Calculations on NaBaP (P-62m) with r2SCAN+rVV10 yield a volume of 28 Å³ per atom. In the lab, it shows a volume of 28.37 Å³/atom (diffraction).